Simulation summary

| Compound | Symmetry | System | Theory | Remark | Result | observed |
|---|---|---|---|---|---|---|
| CdSn3I6Br2 | C2/m | - | r2SCAN+rVV10 | - | energy above the convex hull 55 meV per atom; cohesive energy 2.55 eV per atom; mass per unit volume 5.02 g/cm3; heat of formation with spin-orbit effects included -0.583 eV per atom | - |
| VOF3 | P21/c | holes | HSE06 with spin–orbit coupling | The holes are so heavy that they may hop rather than move in bands, which the calculation assumes | thermopower S with 1e+18 carriers/cm³ at 900 K 901 μV K⁻¹; thermopower S with 1e+19 carriers/cm³ at 900 K 703 μV K⁻¹; thermopower S with 1e+20 carriers/cm³ at 900 K 504 μV K⁻¹; thermopower S with 1e+21 carriers/cm³ at 900 K 306 μV K⁻¹ | - |
| CaGaAlS4 | No. 125 | on the lattice of SrGaAlS4 | HSE06 | - | calculated minimum direct band gap 3.883 eV | - |
| Nb2O5 | C2/m | (201) surface | r2SCAN+rVV10 | - | E_surf 0.78 J m⁻² | - |
| Te2SeSO8 | Cm | - | DSH | - | calculated band gap Eg 5.04 eV | - |
| NiPtF6 | Fm-3m | - | r2SCAN+U shifted to the HSE06 gap | - | threshold energy for direct absorption of 10 per micrometer 5.88 eV; absorption coefficient at 589 nm from direct transitions 0.00 per μm; maximum theoretical PV efficiency for a 0.5-micrometer-thick absorber (direct absorption only) 0.0 % | - |
| Ti2SeS3 | No. 6 | - | r2SCAN+rVV10 | - | lightness (L*) 71; CIELAB a* 0.00; CIELAB b* 21; C* 21 | - |
| Rb3(O2)F2 | No. 71 | - | r2SCAN shifted to the HSE06 gap | - | refractive index na at 589 nm 1.42; index of refraction along b at a wavelength of 589 nm 1.43; refractive index along the c axis at 589 nm 1.51 | - |
| RhPtAgIn | F-43m | - | r2SCAN | - | mean atomic volume 16.3 A^3/atom | - |
| CsNa2Be6(BO3)5 | No. 5 | - | r2SCAN | - | enthalpy of formation -2.71 eV per atom | - |
| Hf4ZrC2N3 | No. 107 | - | r2SCAN | - | a-axis lattice constant 3.243 Å; c-axis length 22.96 Å; mass per unit volume 11.98 g/cm3; mean nearest-neighbor separation 2.250 Å; shortest interatomic distance 2.216 Å | - |
| Ag2Ga3 | P-3m1 | - | HSE06 | - | calculated band gap Eg 0.00 eV | - |
| AuSbAs | No. 198 | - | r2SCAN | - | reflectance at 450 nm 59 %; reflectance at 550 nm 60 %; reflectance at 633 nm 60 %; reflectance at 650 nm 59 % | - |
| HgCd3O4 | No. 47 | +3% uniaxial strain along [010], other dimensions held | PBEsol | - | E(ε) − E(0) 6.223 meV per atom; uniaxial tensile stress (negative in compression) 4.809 GPa | - |
| TaAl2Ge | No. 139 | - | r2SCAN | - | net spin moment 0.00 Bohr magnetons per atom | - |
| chalcopyrite AgGaSe2 | I-42d | - | PET-MAD-S 1.6 (machine-learned potential) | - | isotropic average of the lattice thermal conductivity tensor at room temperature 0.982 W/mK; lattice thermal conductivity perpendicular to the c axis at room temperature 1.020 W/mK; phonon thermal conductivity along the c-axis at room temperature 0.907 W/mK; mean κ_lat of the monoisotopic crystal at room temperature 0.988 W/mK | thermal conductivity 1.2 W/(m K) (295 K), thermal conductivity 1.1 W/(m K) (single crystal, in the basal plane), thermal conductivity 1 W/(m K) (single crystal, along c) |